Crystal & Symmetry & System & lab value & Theory & Remark & Result \\
\hline
TlAuCl4 & C2/m & - & - & r2SCAN+rVV10 & - & energy of formation -0.8 eV/atom \\
lithium hexachlorohafnate & C2/m & - & - & HSE06 & - & calculated band gap 5.3 eV \\
BrCl$_{2}$Rb & Cccm & - & - & r²SCAN & - & calculated band gap 1.9 eV \\
L12 AgPt$_{3}$ & Pm$\bar{3}$m & - & - & PET-OMAD-S (machine-learned potential) & - & energy of formation 0.0 eV/atom \\
ordered BaZr$_{0.5}$Ti$_{0.5}$S$_{3}$ & P2$_{1}$ & no spin & - & r2SCAN+rVV10 & - & density 4.24 g/cm³; cohesive energy 5.43 eV/atom \\
B$_{4}$Ti$_{3}$Zn & Pmmm & - & - & phonons alone in PBEsol, at 300 K & - & mean free path of electrons at 300 K 18.0 nm \\
Pd$_{5}$Sr & P6/mmm & - & - & r²SCAN & - & density of states within about 0.2 eV of the Fermi level 0.874 states/eV per atom; Drude plasma energy (mean over directions) 4.630 eV; Drude plasma energy (in the basal plane) 4.202 eV; Drude plasma energy (along c) 5.385 eV; resistivity times mean free path, ρλ (mean over directions) 10.39 10⁻¹⁶ Ω m²; resistivity times mean free path, ρλ (in the basal plane) 13.41 10⁻¹⁶ Ω m² \\
NaTaTe$_{2}$ & P6$_{3}$/mmc & - & - & an independent-particle absorption spectrum (r2SCAN+rVV10, shifted to G0W0's gap) & on G0W0's gap & birefringence at 1064 nm 1.983; refractive index at 1064 nm 4.61 \\
La$_{2}$Lu$_{3}$Pb$_{3}$ & P6$_{3}$/mcm & - & - & r²SCAN & - & energy above competing phases 86 meV/atom; states at Fermi level 0.47 per eV per atom \\
CaCo$_{2}$Y$_{2}$ & P$\bar{6}$m2 & - & - & r²SCAN & - & largest atomic moment 1.58 μB; magnetisation 0.00 T; size of the spin polarisation at Fermi level 0.0 %; lead of parallel spins over the best other order -24.9 meV per magnetic atom \\
cubic Laves phase Al$_{2}$Sr & - & - & - & PET-OMAD-S (machine-learned potential) & - & bulk modulus 49 GPa \\
Si2H6Te & P21 & - & - & r2SCAN+rVV10 & - & energy of formation 0.0 eV/atom \\
GaIn$_{2}$N$_{3}$ & P$\bar{3}$m1 & +3% biaxial strain in the (0001) plane & - & r²SCAN & - & volume 12 Å³/atom \\
B2 GaRu & - & - & volume 13.64 Å³/atom (diffraction) & optB88-vdW & - & volume 14 Å³/atom \\
Cs$_{2}$Ge$_{3}$O$_{7}$ & P$\bar{4}$2$_{1}$m & - & - & r2SCAN+rVV10 & - & net moment 0.0 μB/atom \\
Cu$_{2}$Ga$_{3}$Hf$_{3}$Ni & P$\bar{6}$2m & - & - & r²SCAN & - & energy of formation -0.5 eV/atom \\
(101)-oriented Ga$_{4}$Ti$_{2}$Y surface & I4/mmm & 12.5 Å film & - & LDA & - & work function 4.7 eV \\
H$_{6}$TcZr$_{2}$ & I4/mmm & - & - & PBEsol & - & density 6.56 g/cm³; states at Fermi level 0.25 per eV per atom \\
hexagonal diamond Si & P63/mmc & +0.75% shear strain between [1-100] and [11-20] & - & modified Tersoff (force field) & - & energy relative to the unstrained cell 0.230 meV/atom; shear stress 0.491 GPa \\
chromium(III) oxide chloride & Pmmn & 2D sheet, 1 layer & - & vdW-DF-C09 & - & cleavage energy 0.3 J/m2 \\
gadolinium oxide hydroxide & P4/nmm & - & - & r²SCAN & - & density 7.45 g/cm³; energy above competing phases 135 meV/atom; cohesive energy 5.66 eV/atom \\
cadmium(II) oxalate & P2$_{1}$/c & gap: HSE06, wavelength: 589, thickness: 500 & - & an independent-particle absorption spectrum (r2SCAN, shifted to HSE06's gap) & - & calculated height of the onset of absorption above the band gap 0.09 eV; spread of the onset of absorption between polarisations 0.24 eV; absorption coefficient at 589 nm 0.00 per μm; limiting solar efficiency of a film 500 nm thick 0.0 %; refractive index at 589 nm 1.74; birefringence at 589 nm 0.311 \\
Zn₂TcO₄ & C222₁, no. 20 & - & - & r²SCAN & - & density 6.35 g/cm³; energy above competing phases 19 meV/atom; cohesive energy 4.57 eV/atom \\
As$_{2}$InLiNa$_{2}$ & Ibam & - & - & r2SCAN+rVV10 & - & bulk modulus 33 GPa \\
potassium pentavanadate & P31m & - & - & r2SCAN+U & - & density 3.02 g/cm³; energy above competing phases -12 meV/atom \\
delta-tantalum(III) nitride & - & - & - & r²SCAN & - & spin polarisation of the current, negative for the minority spin 0.0 % \\
Cu$_{3}$I$_{7}$Sn$_{4}$Te$_{2}$ & P3m1 & - & - & HSE06+D3 & - & volume 32 Å³/atom \\
Co$_{4}$Li$_{3}$NiO$_{8}$ & R$\bar{3}$m & - & - & r²SCAN & - & volume 8 Å³/atom \\
ZrW2 & Fd-3m & - & - & PBEsol & without LO-TO splitting & top optical phonon 266 cm-1 \\
iron pyrite (ferrous disulfide) & - & - & formation enthalpy -171.5 kJ/mol, or -0.5925 eV/atom (pyrite, 298 K) & PBEsol & - & energy of formation -0.7 eV/atom \\
CuLa$_{2}$O$_{6}$Pa & P6$_{3}$/mmc & - & - & r²SCAN & - & volume 16 Å³/atom \\
NaMgVO4 & R-3 & - & - & r2SCAN+rVV10 & - & volume 14 Å³/atom \\